DFT results

Formula  Space group  System  Theory  Result  experimental value
Zr4PdGe (zirconium palladium germanide)  P4/mcc, no. 124  -  r²SCAN  g(E_F) 0.68 per eV per atom  -
nevskite (bismuth monoselenide)  -  +1.5% uniaxial strain along [1-100]  vdW-DF3-opt1  volume 29.4 Å³/atom  unstrained BiSe (Fm-3m): volume = 26.87 Å³/atom (diffraction)
Hf3ZrSb2As2  P-3m1, no. 164  -  r²SCAN  a-axis lattice constant 3.907 angstrom; c lattice constant 26.38 angstrom; mass density 9.715 g/cm3; mean distance to the closest neighbouring atom 2.727 angstrom; shortest Sb nearest-neighbour distance 2.926 angstrom; largest Sb–ligand distance in the first coordination shell 2.962 angstrom  -
CuAl3TeS4  C2, no. 5  -  derived from HSE06, and from the study of doping limits (r²SCAN, against HSE06's band edges)  Fermi energy range ΔE_F between the two doping limits 0.77 eV  -
C2H6N2O  P21/c, no. 14  -  r²SCAN + spin-orbit coupling  spin-splitting energy ΔE (VB) 0.00 meV; linear spin-splitting coefficient for holes 0.00 eV Å; conduction-band spin splitting Δ_c 0.00 meV; conduction-band spin-splitting constant α 0.00 eV Å  -
ReSbO2F8  P21/c, no. 14  -  r²SCAN+rVV10  density of states effective mass for electrons 24 m_e; N_c at 300 K 3e+21 cm^-3; E_CB2 − E_CB1 0.00 eV; effective mass (holes) 12 m_e; m_dh* 13 m_e; valence band effective density of states N_v at 300 K 1.2e+21 cm^-3  -
NaAuS2 (sodium gold sulfide)  P4/mbm, no. 127  -  r²SCAN  mass density 5.481 g/cm3; mean distance to the closest neighbouring atom 2.562 angstrom; a-axis lattice constant 7.066 angstrom; c lattice constant 3.448 angstrom; avg. NN distance at the Na site (14 neighbors) 3.308 angstrom  -
C12H16O2  P21/c  -  r²SCAN+rVV10 shifted to the HSE06 gap  long-wavelength index of refraction 1.65; optical permittivity ε_opt 2.72; index of refraction at 589 nm 1.67; double refraction at long wavelengths 0.098; birefringence (λ = 589 nm) 0.104; V_d 60  -